Q: What unit-cell volume has been measured for LaPdIn (hexagonal ZrNiAl-type, P-62m, 9 atoms per cell, 300 K, powder XRD)?
A: 214.9 Å³.

Task: give the experimental result for TaSi2 (CrSi2 type, P6222, 9 atoms per cell).
Answer: unit-cell volume 130 Å³